As measured, SrTiO3 (Pm-3m) has an electron mass of 1.5 mₑ (a cyclotron mass, at a low temperature, by quantum oscillations, on electron-doped single crystals). We ran r2SCAN on strontium titanium trioxide (SrTiO3) (R-3c) and found that its electron mass (in the ab plane) is 0.71 m_e and its electron mass (along c) is 0.71 m_e. We ran r²SCAN+rVV10 on a tetragonal RuO2(100)/cubic Na2Te(111) junction, fit 2 (remark: this method failed a lab check: work of separation) and found that its work of separation is 0.690 J/m². We ran r2SCAN on the Zn12Dy (110) surface (I4/mmm) (top layer a half layer of Zn, then 2 Zn and 2 Zn) and found that its outer atoms move out from slab middle (Zn) is -0.04 Å. We ran r²SCAN+U on perovskite sodium uranate(V) and found that its rms displacement at 298 K (Na, a) is 0.129 Å, its rms displacement at 298 K (Na, b) is 0.134 Å, its rms displacement at 298 K (Na, c) is 0.115 Å, its rms displacement at 298 K (U, a) is 0.058 Å, its rms displacement at 298 K (U, b) is 0.059 Å and its rms displacement at 298 K (U, c) is 0.059 Å. When diholmium trisulfide (Ho2S3) (Pnma) is calculated with r2SCAN, the mean on site force constant (Ho) is 134 N/m and the mean on site force constant (S) is 119 N/m. When the BeCd3Te4 (100) surface (P-43m) (top layer a half layer of Cd, then 2 Te, from the bulk band edges) is calculated with r²SCAN+rVV10, the surface ionization energy is 5.22 eV. When PdGeO4 (C2/m) is calculated with r²SCAN with spin–orbit coupling, the undoped Seebeck coefficient (900 K) is -461 μV/K. We ran r2SCAN on CdRbCs2F6 (Fm-3m) and found that its calculated whole band gap of the insulating spin is 6.34 eV. We ran r2SCAN on In3AgSr (Cmcm) and found that its states at the Fermi level per eV per atom of its element (Sr 4d) is 0.37, its states at the Fermi level per eV per atom of its element (Ag 4d) is 0.044, its states at the Fermi level per eV per atom of its element (In 5s) is 0.055 and its states at the Fermi level per eV per atom of its element (In 5p) is 0.37. We ran r²SCAN with spin–orbit coupling on electrons in Rb2P2S6 (Immm) and found that its Seebeck coefficient at 900 K (doping 1e+18 per cm³) is -705 μV/K, its Seebeck coefficient at 900 K (doping 1e+19 per cm³) is -507 μV/K, its Seebeck coefficient at 900 K (doping 1e+20 per cm³) is -309 μV/K and its Seebeck coefficient at 900 K (doping 1e+21 per cm³) is -114 μV/K. We ran r2SCAN on RhTaP (Pnma) and found that its mean Bader basin volume (Ta) is 13.2 Å³, its mean Bader basin volume (Rh) is 14.8 Å³ and its mean Bader basin volume (P) is 14.1 Å³. We ran SG4 on BaHOCl (P63mc) (at the lattice parameters of BaHOBr) and found that its lowest optical phonon at the zone centre (negative if imaginary) is 20.72 cm⁻¹, its mean electronic relative permittivity is 2.719, its long-wavelength refractive index (mean over directions) is 1.649 and its birefringence (extraordinary less ordinary index) is -0.034. We ran r²SCAN+rVV10 and r²SCAN on niobium oxide tribromide (NbOBr3) (P-421m) and found that its elastic constant (C11) is 20.4 GPa, its elastic constant (C12) is 13.1 GPa, its elastic constant (C13) is 7.4 GPa, its elastic constant (C33) is 83.7 GPa, its elastic constant (C44) is 11.0 GPa and its elastic constant (C66) is 12.2 GPa. We ran HSE06 on Mg_Sc in ZrSc2Ba3O9 (P-3m1) (doped with 25% magnesium) and found that its density of states within about 0.4 eV of the Fermi level is 0.671 states/eV per atom. We ran HSE06 on the C6H6Cl2FeN2S2 (001) surface (C2/c) (top layer S, then H, from the bulk band edges) and found that its surface ionization energy is 4.87 eV. We ran SevenNet-l3i5 (machine-learned potential) on ordered Cu2CdSi0.5Ge0.5S4 (Amm2) and found that its formation energy is -0.47 eV per atom. We ran r2SCAN on TiLaF7 (P21/c) and found that its electrons per atom (filled shells, La 5d) is 0.8, its band centre from the valence band top (filled shells, La 5d) is -2.03 eV, its electrons per atom (filled shells, La 4f) is 0.2, its band centre from the valence band top (filled shells, La 4f) is -1.23 eV, its electrons per atom (filled shells, Ti 3d) is 1.7 and its band centre from the valence band top (filled shells, Ti 3d) is -2.78 eV. When unstrained SnAu (B8_1, P63/mmc) is measured, the band gap is 0 eV (a metal, no gap). When delta-SnAu (P63/mmc) ((0001) plane strained biaxially by +1.2%) is calculated with TASK, the calculated band gap is 0.00 eV. When NaCaLaF6 (P3) (-2% biaxial strain in the (0001) plane) is calculated with r2SCAN, the volume is 13.0 Å³ per atom. We ran r2SCAN on Y2TaIr4Ge3 (P-4m2) and found that its formation energy is -0.84 eV per atom. When Rb3Ag3Sb2 (R-3m) is calculated with r2SCAN, the calculated band gap is 1.54 eV. When the AlMnAg2Se4 (001) surface (I-4) (top layer Mn (out of AgMn), then 2 Se) is calculated with r²SCAN+rVV10, the work function is 5.98 eV. When YbB2O4 (Pbcn) (T = 300 K) is calculated with r2SCAN, the lattice thermal conductivity within one 100 nm grain (a) is 1.5 W/(m K), the lattice thermal conductivity within one 100 nm grain (b) is 7.6 W/(m K) and the lattice thermal conductivity within one 100 nm grain (c) is 1.1 W/(m K). When Al3Mo (C2/m) (T = 300 K) is calculated with r2SCAN, the median free path (heat carriers) is 40 nm, the median speed (heat carriers) is 4.1 km/s and the median lifetime (heat carriers) is 8.3 ps. We ran r2SCAN on Bi_In^{×} in InBi3S6 (Cmc21) (40 atoms per supercell, pure elements as reference) and found that its formation energy is 1.46 eV. When Co5IrGa6 (Cmmm) is calculated with r2SCAN, the elastic constant (C11) is 323 GPa, the elastic constant (C12) is 88.3 GPa, the elastic constant (C13) is 150 GPa, the elastic constant (C22) is 325 GPa, the elastic constant (C23) is 151 GPa and the elastic constant (C33) is 280 GPa. We ran r²SCAN+rVV10 on NpSr2Cs3Se6 (C2/m) and found that its field gradient Vzz (Sr) is 2.37 ×10²¹ V/m², its field gradient's asymmetry (Sr) is 0.24, its quadrupole coupling size (Sr) is 17.5 MHz and its highest NQR line (Sr) is 2.90 MHz. When the LaBa2BO5 (102) surface (I4/mcm) is calculated with r2SCAN (remark: perhaps lowered by a distortion), the surface energy is 0.47 J/m². When C2H5Cl (P21/c) is calculated with r²SCAN+rVV10, the electron mass (along a) is 1.4 m_e, the electron mass (along b) is 8.5 m_e and the electron mass (normal to the ab plane) is 11 m_e. We ran r²SCAN+rVV10 on Pt4Ni5 (I4/mmm) and found that its calculated band gap is 0.00 eV. When Mg_In in IGZO (ZnInGaO4) (R3m) (under the most favorable growth conditions for the defect) is calculated with r²SCAN with HSE06 band edges, the formation energy with Fermi level at valence band top (charge 0) is 2.02 eV and the formation energy with Fermi level at valence band top (charge -1) is 2.62 eV. When CuHg2AlSe4 (I-4) is calculated with r²SCAN with spin–orbit coupling (remark: The undoped crystal's own electrons and holes change the coefficient by 10 μV/K or more up to 10¹⁸ per cm³ at 300 K, up to 10¹⁹ at 600 K and up to 10²⁰ at 900 K, and the second set's often at heavier doping and lower temperature too. Those values, of which some even have their sign reversed, hang on the gap, and on giving electrons and holes the same relaxation time. r2SCAN usually makes a gap too narrow. HSE06 gives these bands a gap of 0.82 eV), the undoped Seebeck coefficient (a, 300 K) is -196 μV/K, the undoped Seebeck coefficient (a, 600 K) is -114 μV/K, the undoped Seebeck coefficient (a, 900 K) is -91 μV/K, the undoped Seebeck coefficient (c, 300 K) is -192 μV/K, the undoped Seebeck coefficient (c, 600 K) is -110 μV/K and the undoped Seebeck coefficient (c, 900 K) is -87 μV/K.